DFT results

At the DFT-r2SCAN level, Cr1 Hf1 Si1(101) [Pnma] shows an E_vac − E_F of 3.85 eV.

At the DFT-HSE06 level, the (001) facet of Te (tellurium) [Pm-3m] (6.5 Å film) shows an E_vac − E_F of 4.87 eV. Measurements on Te (phase not stated) find a work function of 4.95 eV (listed as electronic, not thermal, work function).

According to WC, Ni3Sn-type La3Al(0001) (8.1 Å film) has an E_vac − E_F of 2.59 eV.

At the DFT-r2SCAN level, B2 Mo3(110) [P4/mbm] (B-terminated, with Mo2B2 beneath) shows an E_vac − E_F of 4.98 eV.

At the DFT-r2SCAN level, Ga1 Th2(101) [I4/mcm] (Th-terminated, with Ga beneath) shows an E_vac − E_F of 3.08 eV.

At the DFT-r2SCAN level, Al1 Pd2 Sr1(100) [Pmmn] (8.6 Å film) shows an E_vac − E_F of 3.45 eV.

According to DFT-r2SCAN, the (001) surface of Sc4ZrN5 [I4/m] has an E_vac − E_F of 2.35 eV.

According to DFT-HSE06, Au4 Si1(001) [C2221] (11.7 Å film) has an E_vac − E_F of 4.91 eV.

According to DFT-r2SCAN, As3 Ca2 Rh4 Sc1(100) [P-4m2] (CaScRh2As-terminated, with CaRh2As2 beneath) has an E_vac − E_F of 3.40 eV.

According to DFT-r2SCAN, N1 Ti3(11-23) [R-3c] has an E_vac − E_F of 4.04 eV.

At the DFT-r2SCAN level, Co5 P3 Sr1(130) [Cmcm] shows an E_vac − E_F of 3.80 eV.

According to rMS-RPBEl, Ag1 La2 Sn2(100) [P4/mbm] (15.2 Å film) has an E_vac − E_F of 2.59 eV.

According to DFT-r2SCAN, Bi1 O2 Zr2(103) [I4/mmm] has an E_vac − E_F of 3.52 eV.

At the DFT-r2SCAN level, Ge1 Mn2(10-10) [P-62m] (Mn-terminated, with Ge, Mn and Ge1 Mn2 beneath) shows an E_vac − E_F of 4.17 eV.

At the DFT (LDA) level, the (110) surface of MgY2Se3 [I4/mmm] (11.2 Å film) shows an E_vac − E_F of 3.22 eV.

According to DFT-r2SCAN, the (0001) facet of europium-intercalated graphite (EuC6) (terminated by 6 C, with Eu beneath) has an E_vac − E_F of 3.61 eV.

At the DFT-r2SCAN level, body-centered tetragonal indium metal(100) shows an E_vac − E_F of 3.93 eV. Experimentally, In (I4/mmm) has a work function of 4.12 eV.

At the DFT-r2SCAN level, La1 Ni1 Ru1 Si2(001) [I-4m2] (Si-terminated, with NiRu beneath) shows an E_vac − E_F of 4.71 eV.

At the vdW-DF2 level, a (110) film of Ag3CuAl2 (about 9 Å thick (on the ordered crystal's own axes), with Ir for the outermost Ag) shows an E_vac − E_F of 4.62 eV.

At the DFT-r2SCAN level, Al9 Co2 Na1(10-11) [P6/mmm] (no spin) shows an E_vac − E_F of 3.80 eV.

According to DFT-r2SCAN, D019 WCo3(10-10) [P63/mmc] has an E_vac − E_F of 4.73 eV.

At the DFT-PBEsol level, the (11-20) surface of alpha-Fe2O3 [R-3c] (7.0 Å film) (remark: doubtful) shows an E_vac − E_F of 5.48 eV. Experimentally, Fe2O3 (R-3c) has a work function of 5.4 eV (average for clean surface).

At the r2SCAN+rVV10 level, Co1 Ni2 Si4 Ti2(11-20) [P3m1] (3.8 Å film) shows an E_vac − E_F of 4.38 eV.

According to r2SCAN+rVV10, C4 Os1 Sc3(112) [Immm] has an E_vac − E_F of 3.71 eV.

At the DFT-r2SCAN level, Ge3 La2 Zn6(11-21) [P-62m] (terminated by a half layer of Zn, with 4 Zn beneath) shows an E_vac − E_F of 3.65 eV.

At the r2SCAN+rVV10 level, the (110) surface of Cr5Al [P4/mmm] (8.1 Å film) (remark: doubtful) shows an E_vac − E_F of 4.31 eV.

At the DFT-r2SCAN level, Si11 Yb8(013) [Imm2] (Si-terminated, with Yb and Si beneath) shows an E_vac − E_F of 3.57 eV.

According to DFT-r2SCAN, O1 Sn3 Ti5(0001) [P63/mcm] has an E_vac − E_F of 3.41 eV.

At the DFT-r2SCAN level, tetragonal diplatinum silicide(001) (terminated by a half layer of Si, with 2 Pt beneath) shows an E_vac − E_F of 5.07 eV. Measurements on Pt2Si (I4/mmm) find a work function of 5.6 eV.

According to DFT-r2SCAN, thiospinel copper thiochromite(110) (S-terminated, with Cr beneath) has an E_vac − E_F of 5.90 eV.

According to DFT-r2SCAN, Sc1 Zn2(0001) [P63/mmc] (Sc-terminated, with Zn beneath) has an E_vac − E_F of 3.54 eV.

According to DFT-r2SCAN, a (010) film of MnIr5 (about 11 Å thick) (remark: doubtful) has an E_vac − E_F of 5.33 eV.